Sr4SnS5 (R-3m); DFT (PBEsol); lowest optical phonon at the zone centre (negative if imaginary) 38.96 cm⁻¹; mean electronic relative permittivity 6.054; long-wavelength refractive index (mean over directions) 2.461
magnesium rhodium germanide (Mg2Rh2Ge) (P4/mbm, #127); r2SCAN meta-GGA; unscreened plasma energy of free electrons 4.79 eV; least unscreened plasma energy over polarisations 3.82 eV; lowest plasmon 14.24 eV; sunlight absorbed by an opaque piece 46 %; daylight through a 10 nm film 29 %; width of hyperbolic range 0.30 eV
barium hexafluororhodate(IV) (BaRhF6) (R-3, #148); r2SCAN meta-GGA; electrons per atom (filled shells, Ba 5p) 6.0; band centre from the valence band top (filled shells, Ba 5p) -10.30 eV; electrons per atom (filled shells, Rh 4d) 6.6; band centre from the valence band top (filled shells, Rh 4d) -3.28 eV; electrons per atom (filled shells, F 2p) 5.6; band centre from the valence band top (filled shells, F 2p) -3.61 eV
NaSmP4O12 (P21/c); r2SCAN meta-GGA; volume 12.9 Å³/atom; vs experimental value: volume = 12.88 Å³/atom (293 K, diffraction)
polar orthorhombic hafnium oxide (Pca2_1, #29), Sr_Hf-Si_Hf associate; HSE06 hybrid DFT (remark: some electrons of Si_Hf–Sr_Hf(-4) may be the host's own); binding energy (positive if they attract) (Si_Hf(-2) + Sr_Hf(-2) → Si_Hf–Sr_Hf(-4)) -0.11 eV
a-Si29Ca13O31.9N26.1; r²SCAN+rVV10 (remark: a learned potential made the glass); electronic dielectric constant 3.26; static dielectric constant 9.38
AgZn6Ga12 intermetallic (R-3, #148); r2SCAN meta-GGA; states at the Fermi level 0.28 per eV per atom
Hf3VMn8 intermetallic (Cm, #8); r2SCAN meta-GGA; sizes of spin moments (with spin-orbit coupling, V) 2.14 μB; net spin moment (with spin-orbit coupling) 4.41 μB per formula unit
NbPt2 intermetallic (Immm, #71); r2SCAN meta-GGA; unscreened plasma energy of free electrons 6.35 eV; least unscreened plasma energy over polarisations 3.82 eV; lowest plasmon 12.64 eV; sunlight absorbed by an opaque piece 40 %; daylight through a 10 nm film 18 %; width of hyperbolic range 0.00 eV
KCa2TcN4 (Pmn21); r2SCAN meta-GGA; energy above hull 0.0 meV/atom; cohesive energy 4.60 eV/atom; density 3.29 g/cm³
bismuth scandium osmium oxide (BiScOsO6) (P-31c, #163); r2SCAN meta-GGA; sizes of spin moments (with spin-orbit coupling, Os) 0.86 μB; net spin moment (with spin-orbit coupling) 1.87 μB per formula unit
Fm-3m Ag(111) on Cmcm BaPdS2(010), fit 3; r²SCAN+rVV10 with HSE06 band edges (remark: this method failed a lab check: a barrier's change between two metals on one substrate); electron barrier 0.139 eV; hole barrier 1.06 eV
Tl2TeS (Fmmm, #69), temperature: 300, bands: hse06, doping: 20; r²SCAN's bands fitted to HSE06's (with spin-orbit coupling); band gap of the bands used, in HSE06 with spin-orbit coupling, negative for an overlap 0.28 eV
praseodymium holmium sulfide (PrHo3S6) (P2_1/m, #11), V_S defect, site 2e at 0.48 0.25 0.11; DD-RSH-CAM (remark: further charges may be stable; 4f levels left out); transition level above valence band (+2/+1) 1.93 eV; transition level below conduction band (+2/+1) 0.16 eV; transition level above valence band (+1/0) 2.05 eV; transition level below conduction band (+1/0) 0.04 eV
Mo2RuIr5Al4 (I4/mmm), +1.6% uniaxial strain along [100], other dimensions held; DFT (PBEsol); lowest optical phonon at the zone centre (negative if imaginary) 97.85 cm⁻¹
magnesium indium sulfide (Mg3In2S6) (P3m1, #156); r²SCAN+rVV10 (remark: has imaginary modes); most imaginary phonon frequency -50 cm-1; highest phonon frequency 427 cm-1; highest longitudinal phonon frequency at gamma 427 cm-1
manganese arsenide (Mn2As3) (C2/m, #12); r2SCAN meta-GGA; bulk modulus 63 GPa
potassium osmium chloride (KOsCl6) (R-3, #148); r²SCAN+rVV10; mean Bader charge (K) 0.89 e; mean Bader charge (Os) 1.72 e; mean Bader charge (Cl) -0.44 e
zinc nickel gallium oxide (ZnNiGaO4) (C2/c, #15), at 300 K; r²SCAN+U; frequency below which heat is carried in 100 nm grains (50%) 98 cm-1; frequency below which heat is carried in 100 nm grains (90%) 239 cm-1
Sc2RuGeSi (C2/m, #12); r2SCAN meta-GGA; volume 17.5 Å³/atom
barium zirconium molybdenum oxide (Ba24Zr5MoO36) (P-3, #147), (111) surface; r2SCAN meta-GGA; surface energy 0.76 J/m2
ZrRhBi intermetallic (F-43m, #216); r2SCAN meta-GGA; mean Bader charge (Zr) 1.62 e; mean Bader charge (Rh) -1.32 e; mean Bader charge (Bi) -0.30 e
calcium lanthanum vanadium oxide (CaLa2VO6) (R-3, #148); r²SCAN+U; site moments (V) 0.79 μB
amorphous Ta2O5, O vacancy, mean over sites; HSE06 hybrid DFT (remark: this method failed its lab check; a learned potential made the glass); transition level above valence band (+2/+1) 4.36 eV; transition level below conduction band (+2/+1) 0.53 eV; transition level above valence band (+1/0) 4.22 eV; transition level below conduction band (+1/0) 0.66 eV; transition level above valence band (0/-1) 4.65 eV; transition level below conduction band (0/-1) 0.23 eV
2H-tungsten disulfide (P6_3/mmc, #194), O_S defect; HSE06 hybrid DFT (remark: shallow levels aren't counted); only stable charge 0 e
C5H9NO6S (P-1); r²SCAN+rVV10; electron mass (at 8° from a) 3.1 m_e; electron mass (at 6° from [111]) 11 m_e; electron mass (at 4° from [01−1]) 42 m_e
calcium cerium hafnium phosphide (Ca3Ce2HfP6) (C2/m, #12); r2SCAN meta-GGA; electron mass (at 16° from the normal to the ab plane) 2.1 m_e; electron mass (along b) 3.1 m_e; electron mass (at 16° from a) 3.8 m_e
SnGeO4 (Cmmm), at 300 K; r2SCAN meta-GGA; frequency below which heat is carried in 100 nm grains (50%) 147 cm-1; frequency below which heat is carried in 100 nm grains (90%) 306 cm-1
Sc3CuO (Cmcm); r2SCAN meta-GGA; phonon-limited resistivity at 300 K 110.0 μΩ cm
strontium ruthenium iridium arsenide (SrRuIrAs2) (I-4m2, #119); DFT (PBEsol); volume 19.5 Å³/atom
Ce2SiS5 (P21/c); r2SCAN meta-GGA; density 4.23 g/cm³; vs experimental value: density = 4.28 g/cm³ (monoclinic, X-ray density)
Gd2Co2Hg intermetallic (Cmmm, #65); r2SCAN meta-GGA; colour CIELAB (L*) 77; colour CIELAB (a*) -1; colour CIELAB (b*) 4; colour CIELAB (C*) 4